[r2SCAN] MgAgGa in P-6m2: ρλ along the worst axis = 12.7 ×10⁻¹⁶ Ω m²
[r2SCAN+U] Sc2VO5 in Pna21: C11 = 273 GPa, C12 = 97.8 GPa, C13 = 160 GPa, C22 = 271 GPa, C23 = 151 GPa, C33 = 355 GPa
[PET-MAD-S 1.6 (machine-learned potential)] Ga5PAs4 in I-4m2, no. 119, (001) biaxial strain, ε∥ = +1.6%, ε⊥ = 0: softest optical mode frequency at q = 0 (negative if unstable) = 62.86 cm⁻¹
[r2SCAN] intermetallic Pd2PtCu2Au2 in C2/m, no. 12: D(EF) with spin-orbit interaction = 0.45 per eV per atom
[r2SCAN+rVV10] lithium(110)/Al-terminated Ti2AlC(0001) interface: interfacial cleavage energy = 1.68 J m-2, work of adhesion (capped at twice the metal surface energy) = 1.10 J m-2, equilibrium wetting angle θeq = 0 deg, interface distance d_int = 2.15 Å
[r2SCAN+rVV10] C14H10 in P21: C44 = 5.2 GPa, C55 = 4.8 GPa, C66 = 6.0 GPa, C15 = -0.3 GPa, C25 = -0.5 GPa, C35 = 3.0 GPa
[WC] tantalum titanium oxide TaTi5O12 in C2/m, no. 12, V_Ti^{×} (site 3 of 3), periodic cell with 36 atoms: D(E) averaged from about 0.4 eV below to about 0.4 eV above EF = 0.332 states/eV per atom
[r2SCAN+rVV10] monolayer GeSe on In(101): energy per unit area to separate the interface into unrelaxed slabs = 0.544 J m-2, vertical distance between the monolayer and the surface = 3.126 Å, contact work function = 3.932 eV, vacuum level shift on adding the 2D layer = 0.208 eV
[r2SCAN] calcium platinum arsenide CaPt2As2 in P4/nmm, no. 129: zz component of the Ca electric-field-gradient tensor in its principal axis system = -0.05 ×10²¹ V/m², EFG asymmetry parameter η at the Ca site = 0.00, size of the Ca NMR quadrupolar coupling CQ = 0.047 MHz, highest nuclear quadrupole resonance frequency of calcium = 0.010 MHz
[WC] titanium orthosilicate in F-43m, no. 216, under biaxial strain of +3% in the (001) plane: strain energy per atom = 9.527 meV atom⁻¹, direction-averaged in-plane stress σip (positive for tension) = 2.533 GPa
[r2SCAN] KGaSe2O6 in Pnma, no. 62: C11 = 68.0 GPa, C12 = 30.8 GPa, C13 = 25.7 GPa, C22 = 186 GPa, C23 = 27.4 GPa, C33 = 45.9 GPa
[r2SCAN+rVV10] C10H12CdN4O4 in P-1: C11 = 34.9 GPa, C12 = 9.9 GPa, C13 = 12.7 GPa, C22 = 13.6 GPa, C23 = 11.7 GPa, C33 = 84.4 GPa
[HSE06] Swarts reagent in P212121, no. 19: calculated bandgap = 6.1 eV [observed: SbF3 (Ama2): optical gap = 4.3 eV (UV-vis-NIR absorption edge)]
[HSE06 with spin–orbit coupling] double perovskite strontium aluminum tantalate in Fm-3m, no. 225, free carriers (electrons): maximum power factor divided by relaxation time at 300 K = 8.8 ×10¹⁰ W/(m K² s), maximum power factor divided by relaxation time at 600 K = 30 ×10¹⁰ W/(m K² s), maximum power factor divided by relaxation time at 900 K = 54 ×10¹⁰ W/(m K² s)
[r2SCAN] intermetallic WMo6 in C2/m, no. 12, under biaxial strain of -0.8% in the (001) plane: D(E) averaged from about 0.2 eV below to about 0.2 eV above EF = 0.565 states/eV per atom, strain energy per atom = 2.928 meV atom⁻¹, direction-averaged in-plane stress σip (positive for tension) = -3.546 GPa
[r2SCAN] strontium copper oxide Sr2Cu2O5 in Pbam, no. 55, T = 300 K: wavenumber below which modes carry 50% of the heat in a polycrystal with 100 nm grains = 82 cm⁻¹, wavenumber below which modes carry 90% of the heat in a polycrystal with 100 nm grains = 212 cm⁻¹
[r2SCAN] CaBe(CO3)2 in P-421m: atomic volume = 13 Å^3/atom
[Boltzmann equation in r2SCAN, with Mg's mass set to 55.9] geikielite (magnesium titanium trioxide), temperature: 300, mass of: Mg, mass: 55.9: κl,avg (300 K, BTE, r2SCAN, mass of one element modified) = 10.86 W/(m K), maximum directional κL at 300 K from the r2SCAN phonon Boltzmann transport equation with one element's mass modified = 10.89 W/(m K), lattice thermal conductivity along the least conductive direction at 300 K (BTE, r2SCAN, one element's atomic mass modified) = 10.80 W/(m K), κL,max/κL,min at 300 K (r²SCAN, BTE, mass of one element modified) = 1.01, r2SCAN BTE isotope-pure κph at T = 300 K, averaged over directions, with one element assigned a different mass = 11.03 W/(m K), mean relative phonon linewidth at 300 K (BTE, r2SCAN, one element's mass changed) = 2.07 %
[r2SCAN+rVV10] lithium thallium mercury fluoride LiTlHgF4 in P21/m, no. 11: energy separation ΔE to the next valence band = 0.00 eV
[r2SCAN] cubic zirconium(III) nitride: absolute reflectance anisotropy between polarizations at 633 nm = 0 points
[r2SCAN] Hf2GaN in R-3m: imaginary part of the interband dielectric function at 0.5 eV = 26, imaginary part of the interband dielectric function at 0.75 eV = 22, imaginary part of the interband dielectric function at 1 eV = 25, imaginary part of the interband dielectric function at 1.25 eV = 25, imaginary part of the interband dielectric function at 1.5 eV = 28, imaginary part of the interband dielectric function at 2 eV = 23
[SCAN0] In2GaBP4 in Pm, no. 6: calculated bandgap = 1.9 eV
[PBEsol] Hf4SiN2 in Cmcm, no. 63, Al_Si, 1/4 substitution: D(E) averaged from about 0.4 eV below to about 0.4 eV above EF = 0.387 states/eV per atom
[r2SCAN] MoTaB in I4/mcm, no. 140, random substitutional alloy (remark: The cell didn't keep the structure that is given, since the atoms of one kind of site moved 0.22 Å together, so its values are those of a distorted form): alloy mixing energy E_mix = -37.5 meV atom⁻¹, interaction parameter Ω = -0.225 eV per shared site, ρ_calc = 12.41 g/cc, volume in excess of the Vegard's law prediction = -0.1 %
[r2SCAN+D3(BJ)] CO2 in Pbcn, at 4 GPa: softest optical mode frequency at q = 0 (negative if unstable) = -41.11 cm⁻¹
[r2SCAN] intermetallic Zr2Rh3Pt3 in Pmmm, no. 47: incompressibility = 238 GPa
[HSE06 with spin–orbit coupling] lutetium molybdenum oxide Lu2MoO6 in C2/c, no. 15, free carriers (electrons) (remark: The electrons are so heavy that they may hop rather than move in bands, which the calculation assumes): Seebeck coefficient at 900 K and a carrier concentration of 1e+18 cm⁻³ = -778 uV/K, Seebeck coefficient at 900 K and a carrier concentration of 1e+19 cm⁻³ = -580 uV/K, Seebeck coefficient at 900 K and a carrier concentration of 1e+20 cm⁻³ = -382 uV/K, Seebeck coefficient at 900 K and a carrier concentration of 1e+21 cm⁻³ = -183 uV/K
[r2SCAN] MgPdAl3 in Pnma: incompressibility = 86 GPa
[r2SCAN] KNaAsH in P3m1: average high-frequency dielectric constant = 4.626, static refractive index n(0) averaged over directions = 2.151
[AM05] InSnSb2 in R-3m (remark: doubtful): D(E) averaged from about 0.2 eV below to about 0.2 eV above EF = 0.518 states/eV per atom
[r2SCAN] manganese cobalt germanide Mn2CoGe in Imm2, no. 44: average self-force constant of Mn = 129 N/m, average self-force constant of Co = 109 N/m, average self-force constant of Ge = 125 N/m
[r2SCAN+rVV10] OsRbHBr6 in P1, no. 1: calculated smallest direct gap = 0.53 eV, bandgap calculated with spin–orbit coupling (SOC) = 0.47 eV